Computed values

Calculations on Ti3RhC (Imma) with DFT (r2SCAN) yield an energy above the convex hull of 68 meV atom⁻¹, a cohesive energy (E_coh) of 6.17 eV atom⁻¹, a N(EF) of 0.67 per eV per atom, a Sommerfeld constant without mass enhancement of 7.90 mJ/(mol K²) and a D_calc of 6.12 g/cm3. Calculations on BSi2P (I-42d) with DFT-PBEsol yield a lowest ω_opt(Γ) (< 0 if imaginary) of 195.6 cm-1, a linear CTE α_avg (300 K) of 3.042 ppm/°C, a Grüneisen parameter at 300 K of 0.579, a molar heat capacity at constant pressure and 300 K of 70.92 J/(mol K) and a standard entropy at 298.15 K of 59.92 J/(mol K). Calculations on Rh3Co4 (Imm2, no. 44) with PBEsol+DMFT yield a γ of 68.614 mJ/(mol K²). With PBEsol+DMFT, we obtain for WMoSn (I4/mmm) (at 4.5 GPa) a γ of 2.016 mJ/(mol K²). With DFT (r2SCAN), we obtain for Ti8C3N3S2 (P-3m1, no. 164) an energy above the convex hull of 73 meV atom⁻¹, a cohesive energy (E_coh) of 6.54 eV atom⁻¹, a N(EF) of 0.29 per eV per atom, a Sommerfeld constant without mass enhancement of 11.0 mJ/(mol K²) and a D_calc of 4.96 g/cm3. With DFT (r2SCAN), we obtain for VSiAs (P4/nmm) an energy above the convex hull of 16 meV atom⁻¹, a cohesive energy (E_coh) of 4.53 eV atom⁻¹, a N(EF) of 0.16 per eV per atom, a Sommerfeld constant without mass enhancement of 1.14 mJ/(mol K²) and a D_calc of 5.98 g/cm3. With PBEsol+DMFT, we obtain for YFeIn (C2/m, no. 12) (under 2 GPa pressure) a γ of 14.751 mJ/(mol K²). With DFT (r2SCAN), we obtain for AgTeO2(NO3) (Pbcn, no. 60) a Cv(50 K) of 48.0 J/(mol K), a Cv(100 K) of 84.8 J/(mol K), a Cv(200 K) of 120.0 J/(mol K), a Cv(298 K) of 141.6 J/(mol K), a Cv(600 K) of 175.2 J/(mol K) and a Cv(1000 K) of 188.8 J/(mol K). With PBEsol+DMFT, we obtain for orthorhombic RuB2 (applied [001]–[100] shear of +1.5%) a γ of 1.458 mJ/(mol K²). Experiment gives RuB2 (Pmmn) a Sommerfeld coefficient of 1.65 mJ/(mol K²) (from 0.085 to 3 K, from the heat capacity, on a polycrystal). With r2SCAN+rVV10, we obtain for a-S40Se40As20 (remark: a learned potential made the glass) a vibrational entropy at 300 K of 4.64 k_B per atom and a zero point energy EZP of 32.5 meV atom⁻¹. With DFT (r2SCAN), we obtain for YNiZn11 (C2/m) an energy above the convex hull of 21 meV atom⁻¹, a cohesive energy (E_coh) of 2.17 eV atom⁻¹, a N(EF) of 0.37 per eV per atom, a Sommerfeld constant without mass enhancement of 11.3 mJ/(mol K²) and a D_calc of 7.52 g/cm3. With harmonic phonons (r2SCAN+U, with PBEsol+U's Born charges), we obtain for rutile MnO2 a r2SCAN+U top-to-bottom frequency ratio of the first phonon gap (1 if gapless) of 1.09, a zero-point vibrational energy (ZPVE) calculated with r2SCAN+U of 82.7 meV atom⁻¹, a r2SCAN+U vibrational entropy S_vib at 298 K of 39.3 J/(mol K) and a CV at 298 K (harmonic, r²SCAN+U) of 51.3 J/(mol K). Experiment gives it a standard entropy of 53.1 J/(mol K) (298.15 K, evaluated compilation) and a heat capacity of 54.02 J/(mol K) (pyrolusite, 298.15 K). With DFT (r2SCAN), we obtain for La5Pt5Au2 (C2/m, no. 12) an energy above the convex hull of 46 meV atom⁻¹, a cohesive energy (E_coh) of 5.69 eV atom⁻¹, a N(EF) of 0.56 per eV per atom, a Sommerfeld constant without mass enhancement of 16.0 mJ/(mol K²), a D_calc of 11.59 g/cm3 and a ΔEf with SOC of -1.080 eV atom⁻¹. With r2SCAN+U, we obtain for Sr6Ca2Mn5Fe3O24 (P2) an energy above the convex hull of 38 meV atom⁻¹, a N(EF) of 0.08 per eV per atom, a Sommerfeld constant without mass enhancement of 7.6 mJ/(mol K²) and a D_calc of 5.40 g/cm3. Calculations on KAgP2O6 (P21/c, no. 14) with DFT (r2SCAN) yield a Cv(50 K) of 51 J/(mol K), a Cv(100 K) of 92 J/(mol K), a Cv(200 K) of 141 J/(mol K), a Cv(298 K) of 171 J/(mol K), a Cv(600 K) of 217 J/(mol K) and a Cv(1000 K) of 236 J/(mol K). Calculations on YAgIn (Pnma, no. 62) with DFT (r2SCAN) yield an energy above the convex hull of 14 meV atom⁻¹, a cohesive energy (E_coh) of 3.63 eV atom⁻¹, a N(EF) of 0.45 per eV per atom, a Sommerfeld constant without mass enhancement of 3.15 mJ/(mol K²) and a D_calc of 7.32 g/cm3. With DFT (r2SCAN), we obtain for Hf6NiAs2 (P-62m, no. 189) an energy above the convex hull of 0.0 meV atom⁻¹, a cohesive energy (E_coh) of 6.14 eV atom⁻¹, a N(EF) of 0.58 per eV per atom, a Sommerfeld constant without mass enhancement of 12.24 mJ/(mol K²), a D_calc of 12.62 g/cm3 and a ΔEf with SOC of -0.744 eV atom⁻¹. With DFT (r2SCAN), we obtain for Pt7Sn (Fm-3m, no. 225) an energy above the convex hull of 10 meV atom⁻¹, a cohesive energy (E_coh) of 5.56 eV atom⁻¹, a N(EF) of 1.17 per eV per atom, a Sommerfeld constant without mass enhancement of 22.08 mJ/(mol K²), a D_calc of 19.5 g/cm3 and a ΔEf with SOC of -0.161 eV atom⁻¹. With DFT (r2SCAN), we obtain for Nd2Ta2O7Cl2 (C2/m, no. 12) a Cv(50 K) of 44 J/(mol K), a Cv(100 K) of 125 J/(mol K), a Cv(200 K) of 218 J/(mol K), a Cv(298 K) of 261 J/(mol K), a Cv(600 K) of 304 J/(mol K) and a Cv(1000 K) of 317 J/(mol K). With DFT (r2SCAN), we obtain for Sc2MnIr5B2 (P4/mbm, no. 127) an energy above the convex hull of 0.0 meV atom⁻¹, a cohesive energy (E_coh) of 6.79 eV atom⁻¹, a N(EF) of 0.28 per eV per atom, a Sommerfeld constant without mass enhancement of 6.6 mJ/(mol K²), a D_calc of 13.97 g/cm3 and a ΔEf with SOC of -0.842 eV atom⁻¹. Calculations on Y10Al3Sb3 (P-62m) with DFT (r2SCAN) yield an energy above the convex hull of 0.0 meV atom⁻¹, a cohesive energy (E_coh) of 4.48 eV atom⁻¹, a N(EF) of 0.55 per eV per atom, a Sommerfeld constant without mass enhancement of 20.6 mJ/(mol K²), a D_calc of 5.01 g/cm3 and a ΔEf with SOC of -0.753 eV atom⁻¹. With DFT (r2SCAN), we obtain for CaMg7Ni5 (Imm2, no. 44) an energy above the convex hull of 72 meV atom⁻¹, a cohesive energy (E_coh) of 2.94 eV atom⁻¹, a N(EF) of 0.50 per eV per atom, a Sommerfeld constant without mass enhancement of 15.5 mJ/(mol K²) and a D_calc of 3.89 g/cm3. With DFT (r2SCAN), we obtain for NiSi2P3 (Imm2, no. 44) an energy above the convex hull of 5 meV atom⁻¹, a cohesive energy (E_coh) of 4.34 eV atom⁻¹, a N(EF) of 0.20 per eV per atom, a Sommerfeld constant without mass enhancement of 2.88 mJ/(mol K²) and a D_calc of 3.35 g/cm3. Calculations on Ti3Co5 (Cmmm) with DFT (r2SCAN) yield an energy above the convex hull of 28 meV atom⁻¹, a cohesive energy (E_coh) of 4.99 eV atom⁻¹, a N(EF) of 0.45 per eV per atom, a Sommerfeld constant without mass enhancement of 8.48 mJ/(mol K²) and a D_calc of 7.23 g/cm3.